Computed values

According to DFT-r2SCAN, dichromium triselenide [C2/m, #12] has a rigidity modulus of 42.1 GPa, an E of 106 GPa, a ν of 0.26, a mass density of 5.66 g/cm3, a bulk modulus under hydrostatic loading of 71.7 GPa and a universal anisotropy index A^U of 0.17. When it is measured, the density is 5.8 g/cm³ (M (monoclinic, I2/m)).

According to r²SCAN+rVV10, NaLiSnBr$_4$ [Imma, #74] has a theoretical VBM–CBM gap of 2.86 eV.

According to r²SCAN+rVV10, C$_8$H$_{12}$Cl$_4$N$_4$Sn [P2$_1$/c, #14] has a minimum N–H interatomic distance of 1.02 Å, a minimum C–H interatomic distance of 1.08 Å, a minimum C–N interatomic distance of 1.32 Å, a minimum C–Cl interatomic distance of 1.69 Å, a minimum Sn–C interatomic distance of 2.13 Å and a minimum H–Cl interatomic distance of 2.50 Å.

According to PET-MAD-S 1.6+D3(BJ) (machine-learned potential), Cu$_2$HgSiS$_4$ [I-42m, #121] (at 2 GPa) has an atomic volume of 18.4 A^3/atom.

According to r²SCAN shifted to the HSE06 gap, PbTmCuSe$_3$ [Pnma, #62] has a long-wavelength refractive index of 3.06, an ε$_∞$ of 9.39, a n(589 nm) of 3.55, a birefringence in the long-wavelength limit of 0.097, a 589 nm birefringence of 0.197 and a direct absorption onset at α = 1 μm⁻¹ of 2.20 eV.

At the DFT-HSE06 level, americium trichloride [P6$_3$/m, #176] shows a theoretical VBM–CBM gap of 2.70 eV.

At the DFT-r2SCAN level, V$_2$Cr$_3$ [I4/mmm, #139] shows an absorptive part ε$_2$ of the interband dielectric function averaged from 800 to 2500 nm of 24.

According to PET-OMat-S (machine-learned potential), CdZn$_4$Se$_2$Te$_3$ [R3m, #160] (-2% uniaxial strain along [1-100]) has an atomic volume of 28.2 A^3/atom.

According to DFT-r2SCAN, NaNbO$_2$ [P6$_3$/mmc, #194] has a root mean square atomic displacement (Na, ∥ c, 298 K) of 0.077 Å, a root-mean-square displacement of sodium perpendicular to the c axis at 298 K of 0.084 Å, a root mean square atomic displacement (Nb, ∥ c, 298 K) of 0.048 Å, a root-mean-square displacement of niobium perpendicular to the c axis at 298 K of 0.044 Å, a root mean square atomic displacement (O, ∥ c, 298 K) of 0.061 Å and a root-mean-square displacement of oxygen perpendicular to the c axis at 298 K of 0.064 Å.

According to DFT-r2SCAN, BaAu6Sb4 [P-6] has a barium 5p occupation number per atom of 6.0, a centre of gravity of the occupied Ba 5p states with respect to the Fermi energy of -14.23 eV, a gold 5d occupation number per atom of 9.7, a centre of gravity of the occupied Au 5d states with respect to the Fermi energy of -4.80 eV, an antimony 5s occupation number per atom of 1.8 and a centre of gravity of the occupied Sb 5s states with respect to the Fermi energy of -9.59 eV.

According to r²SCAN+rVV10, a film of cubic Cu$_3$Au(100) on tetragonal WO$_3$(001) (remark: this method failed a lab check: work of separation) has an ideal work of separation of 1.13 J/m².

According to r²SCAN+U+rVV10 and HSE06, brucite-type manganous hydroxide has an ε$_∞$ of 2.99, a lattice contribution to the permittivity ε$_{latt}$ of 5.70, a n of 1.73, a birefringence of 0.062, a below-gap reflectance of 0.071 and an electronic polarizability volume of 4.17 Å³ per formula unit. In the lab, it shows a refractive index of 1.723 (pyrochroite, at 589 nm) and a size of the birefringence of 0.04 (at 589 nm, optically negative).

According to r²SCAN+rVV10, In$_2$HfBr$_5$Cl [I4mm, #107] has a layer exfoliation energy of 21.6 meV Å⁻², an exfoliation energy per atom of 130 meV per atom, an exfoliation energy without layer relaxation of 29.3 meV Å⁻² and a ΔV$_{vac}$ across the monolayer of 1.23 eV.

According to PET-OMat-S (machine-learned potential), molybdenum monoarsenide [P-6m2, #187] has an atomic volume of 16.3 A^3/atom.

According to DFT-r2SCAN, MgGa₂PbN₄ [Pmm2] has a mass density of 6.717 g/cm3, a mean nearest-neighbor separation of 1.992 Å, an a of 3.338 Å, a b lattice parameter of 6.660 Å, a lattice constant c of 4.749 Å and a ⟨d$_{NN}$⟩ (Pb site, 4-fold coordination) of 2.178 Å.

At the r²SCAN+rVV10 level, LaScPtNiZn4 [Amm2] shows an enthalpy of formation of -0.51 eV/atom.